Calculated properties

## SrNi2Cu3 (Cmcm)
DFT-r2SCAN results
ε_1 at 633 nm: -3.2
imaginary permittivity ε″ at 633 nm: 16

## HfO2 (C2/m, monoclinic)
DFT-PBEsol results
remark: doubtful: two programs disagree under PBEsol
average linear CTE at 300 K: 0.809 10⁻⁶/K
experimental value: HfO2 (phase not stated): linear thermal expansion coefficient = 6.8 10⁻⁶/K

## Ni3Cd on amorphous Al2O3
r²SCAN with HSE06 band edges results
remark: a learned potential made the glass; doubtful
hole injection barrier: 4.193 eV

## Ag6InSn (P-6m2, hexagonal)
DFT-PBEsol results
intrinsic resistivity at 300 K: 7.8 uOhm cm

## amorphous Ge24As41Te27Se8
r²SCAN+rVV10 results
remark: a learned potential made the glass; this method failed its lab check; its conductivities tend to be low
vibrational thermal conductivity at 600 K in the Allen–Feldman model: 0.151 W/m·K

## CdSiP2 (I-42d), O on P's site
r²SCAN with HSE06 band edges results
remark: further charges may be stable
E_ZPL (hole capture, initial charge -1): 1.58 eV
structural relaxation energy after a defect of charge -1 captures a hole: 0.35 eV
mean phonon energy ħω for hole capture at q = -1: 26 meV
HR factor S, lower limit (h⁺ capture, charge state -1): 13.6
classical barrier ΔE_b for non-radiative hole capture in the -1 charge state: 1.09 eV
PL band maximum ħω_max for radiative capture of a VBM hole in charge state -1: 1.23 eV

## Y3InO (P63/mmc)
DFT-r2SCAN results
resistivity × MFP, worst axis: 30.2 ×10⁻¹⁶ Ω m²
spin polarisation of the current: 19 %

## PdTaF6 (I4/mmm, tetragonal)
DFT-r2SCAN results
remark: has imaginary modes
most negative phonon frequency: -39 cm^-1
phonon cut-off frequency ν_max: 696 cm^-1

## TiGe2 on ZnO(10-10)
DFT-r2SCAN results
specific interface energy γ_i: -1.94 J/m²

## CrMnAs (P4/nmm)
DFT-r2SCAN results
Bader partial charge averaged over Cr sites: 0.57 e
Bader partial charge averaged over Mn sites: 0.81 e
Bader partial charge averaged over As sites: -1.38 e

## SrPtZn2 (R3m)
DFT-r2SCAN results
ε_1 at 633 nm: -10
imaginary permittivity ε″ at 633 nm: 8.5

## Nd(OH)2Cl (P21/m, monoclinic), electrons in the conduction band
DFT-HSE06 results
S at carrier concentration 1e+18 cm⁻³ and T = 300 K: -479 μV/K
S at carrier concentration 1e+19 cm⁻³ and T = 300 K: -285 μV/K
S at carrier concentration 1e+20 cm⁻³ and T = 300 K: -116 μV/K
S at carrier concentration 1e+21 cm⁻³ and T = 300 K: -39 μV/K

## HgIn2Te2 (P21/m, monoclinic)
r²SCAN+rVV10, with independent particles results
film extinction coefficient at 193 nm: 1.78
refractive index n of the film at 193 nm: 0.99

## Au2Ag2Ga (P4/mbm), -1% uniaxial strain along [110]
MACE-MPA-0 (machine-learned potential) results
total energy per atom referenced to zero strain: 0.401 meV per atom
uniaxial stress σ (positive in tension): -0.670 GPa

## TlBaUBr6 (P-31c, trigonal)
r²SCAN+U results
calculated smallest direct band-gap energy E_g,dir: 2.38 eV
calculated SOC-corrected band gap: 1.85 eV

## Ca2Ga3Ge (P3m1, trigonal)
r²SCAN, from the optical spectrum results
plasma frequency of the Drude term: 3.15 eV

## beta-MoGe2, uniaxial strain ∥ [110]: +0.8%
DFT-r2SCAN results
length of lattice vector a: 3.332 Å
c-axis length: 8.179 Å
calculated density: 8.821 g/cm³
⟨d_NN⟩: 2.661 Å
minimum first-shell coordination distance d_min of Mo: 2.693 Å
longest Mo–X distance (X = first-shell neighbor): 2.767 Å
experimental value: unstrained MoGe2 (β, I4/mmm): a = 3.313, c = 8.195 Å (X-ray diffraction); unstrained MoGe2 (β, MoSi2 type, I4/mmm): density = 8.91 g/cm³ (calculated from X-ray cell)

## Ba2InAlO5 (P63/mmc, hexagonal), Ba diffusion via vacancies, ion charge: 2, path: the easiest
r²SCAN on a learned potential's paths results
diffusion barrier: 1.79 eV

## Nb2Ru5Ir (Amm2), on the lattice of V2Ru5Ir
DFT-r2SCAN results
calculated band gap: 0.00 eV

## CsNa2SbSe3S (Cm)
r²SCAN+SOC results
orientationally averaged effective hole mass (harmonic average): 1.603 m_e
alloy formation enthalpy from the I-42m parent compounds CsNa2SbSe4 and CsNa2SbS4: 1.081 meV per atom

## SrRh4Ge6 (I-42m)
DFT-r2SCAN results
DOS(E_F): 0.20 per eV per atom

## Ca2Ni4InAs3 (P-4m2)
DFT-r2SCAN results
stiffness coefficient c11: 160 GPa
stiffness coefficient c12: 57.2 GPa
stiffness coefficient c13: 87.4 GPa
stiffness coefficient c33: 158 GPa
stiffness coefficient c44: 43.3 GPa
stiffness coefficient c66: 41.5 GPa

## Rb2PbBe2F8 (R-3m)
DFT-r2SCAN results
Be-site V_zz: -0.109 ×10²¹ V/m²
EFG asymmetry (Be): 0.00
magnitude of e²qQ/h at the Be site: 0.139 MHz
Be NQR frequency ν_NQR (highest line): 0.070 MHz

## NbPt4Se8Te2 (P3m1), at 1 GPa
r²SCAN+D3(BJ) results
length of lattice vector a: 3.731 Å
c-axis length: 27.08 Å
calculated density: 8.956 g/cm³
⟨d_NN⟩: 2.556 Å
minimum first-shell coordination distance d_min of Pt: 2.507 Å
longest Pt–X distance (X = first-shell neighbor): 2.614 Å

## defect chalcopyrite CdAl2S4 (I-4), electrons
r²SCAN + SOC results
S at carrier concentration 1e+18 cm⁻³ and T = 600 K: -427 μV/K
S at carrier concentration 1e+19 cm⁻³ and T = 600 K: -235 μV/K
S at carrier concentration 1e+20 cm⁻³ and T = 600 K: -84 μV/K

## CaPt3PdB (P6/mmm)
DFT-r2SCAN results
electronic density of states near the Fermi level (within about 0.4 eV): 0.407 states/eV per atom

## Y3Sb2Te (Immm, orthorhombic)
r²SCAN+rVV10 results
formation enthalpy: -1.51 eV atom⁻¹

## Sc2WO6 (P42/mnm, tetragonal), Sc self-interstitial
r²SCAN with HSE06 band edges results
remark: further charges may be stable
triple donor level (2+/3+) above E_v: 2.96 eV
triple donor level (2+/3+) below E_c: 0.98 eV

## Ba2MnZn2As2O2 (I4/mmm), +0.5% biaxial strain in the (001) plane
TM results
net magnetization: 0.54 μB per atom

## Ru
DFT-PBEsol results
atomic volume: 13.3 Å³ per atom
experimental value: volume = 13.55 Å³/atom (diffraction)

## In2S (Cmcm, orthorhombic), biaxial ε_∥ = -4.5%, (001) plane
PET-OMat-S (machine-learned potential) results
total energy per atom referenced to zero strain: 30.65 meV per atom
avg. in-plane stress (+ = tension): -4.953 GPa

## SrCaNI (R-3m, rhombohedral)
PET-OMAD-S+D3(BJ) (machine-learned potential) results
lowest optical-branch frequency at the BZ center (negative for an imaginary mode): 55.08 cm^-1